First-principles data

InGa2P3 [Cc] by r²SCAN => static k value 12.0
alpha-BiB3O6 by r²SCAN => static k value 8.6 [experiment: static permittivity = 12 (α, single crystal, 298 K, component eps11, constant stress)]
SiC2 [P43212] by r2SCANh => static k value 14.9
K2NaH3F6 [C2/m] by r²SCAN => static k value 5.1
CsNaY2Se4 [P-6m2] by GGA-PBEsol => static k value 13.6
β-Ca3N2 by r²SCAN => static k value 15.5
GaSiO3 [P-31m], +2.25% shear strain between [0001] and [11-20] by r2SCAN+D4 => static k value 7.7
cubic ordered LiCl0.75Br0.25 [Pm-3m] by GGA-PBEsol => static k value 15.0
monoclinic CoCuSrF6 [C2] by r2SCAN+U and HSE06 => static k value 6.7
hexagonal SrNaP [P-62m] by r2SCAN and r2SCAN+rVV10 => static k value 15.3
α-Si3N4, +4.5% shear strain between [0001] and [11-20] by r²SCAN => static k value 7.7 [experiment: unstrained Si3N4 (α, P31c): static permittivity = 7.68 (CVD, at 35 GHz, density 3.15 g/cm3)]
Ba2AlO3Cl [P4/nmm] by r2SCAN+D3(BJ) => static k value 14.3
Ba2LaTaO6 [R-3] by r2SCAN+D3(BJ) => static k value 41.9 [experiment: Ba(La0.5Ta0.5)O3 (alloy): static permittivity = 37 (ceramic, microwave)]
scheelite-type BaMoO4 [I41/a], -0.75% biaxial strain in the (001) plane by GGA-PBEsol => static k value 10.1 [experiment: unstrained BaMoO4 (I41/a): static permittivity = 8.6 (polycrystal, microwave dielectric measurement)]
tetragonal CuK4RbO2Te [P4/mmm], on the lattice of RbK4CuO2Se by r²SCAN => static k value 6.5
zircon-type VLuO4 by r²SCAN => static k value 11.6
orthorhombic CrSmS3 [Pnma] by r2SCAN and PBEsol+U => static k value 21.7
rhombohedral NaIBr2 [R-3m] by r²SCAN => static k value 7.9
Cs2Hg3Se4 [Ibam] by r2SCAN and r2SCAN+rVV10 => static k value 22.1
hexagonal MoZnN2 [P63/mmc] by GGA-PBEsol => static k value 33.0
BaMnF4 [Cmc21] by PBEsol+U => static k value 11.6
trigonal IrFeSrO6 [P312] by r2SCAN+U and PBEsol+U => static k value 26.2
monoclinic Ti5La4Si4O22 [C2/m] by r2SCAN+U and PBEsol+U => static k value 23.5
orthorhombic ZnCu2SiS4 [Pmn21] by r²SCAN => static k value 8.8